{"compound": "Cu2FeZr3S8", "space_group": "R-3m", "method": "r2SCAN meta-GGA", "energy above hull (E_hull) [meV/atom]": 14, "E_coh [eV per atom]": 5.10, "ρ_calc [g/cm3]": 4.28}
{"compound": "TlLaTeS", "space_group": "R-3m", "method": "r2SCAN+rVV10", "electric field gradient Vzz at Tl [×10²¹ V/m²]": -3.46, "Tl-site field-gradient asymmetry parameter": 0.00, "electric field gradient Vzz at La [×10²¹ V/m²]": 4.06, "La-site field-gradient asymmetry parameter": 0.00, "La quadrupolar coupling magnitude [MHz]": 20.2, "highest nuclear quadrupole resonance frequency of lanthanum [MHz]": 4.34}
{"compound": "CsAlCl4", "space_group": "Pnma", "method": "r2SCAN+rVV10", "energy above hull (E_hull) [meV/atom]": 0.0, "E_coh [eV per atom]": 3.77, "ρ_calc [g/cm3]": 2.69}
{"compound": "WCrB2", "space_group": "Amm2", "method": "r2SCAN meta-GGA", "DOS at the Fermi level [per eV per atom]": 0.52}
{"compound": "Ru2Co4Ni", "space_group": "R3m", "method": "MACE-MPA-0 (machine-learned potential)", "bulk modulus B [GPa]": 223}
{"compound": "Fm-3m platinum (110)/I4/mmm lanthanum oxytelluride (103)", "method": "r2SCAN+rVV10", "remark": "this method failed a lab check: work of separation", "separation work [J m-2]": 2.01}
{"compound": "Sr2Sb2O2Se3", "space_group": "C2/m", "lab value": "Sr2Sb2O2Se3 (P21/c): optical gap 1.72 eV (at an unstated temperature, by diffuse reflectance, on a powder)", "method": "B1WC", "computed energy band gap [eV]": 1.3}
{"compound": "Co2WSi3", "space_group": "P-4m2", "system": "neutral antisite Co on the Si sublattice (Co_Si) (site 2 of 3), 24 atoms per supercell", "method": "r2SCAN meta-GGA", "avg. 1NN radial relaxation around the defect (+ outward, − inward) [Å]": 0.061, "displacement d_max of the most displaced host atom [Å]": 0.068}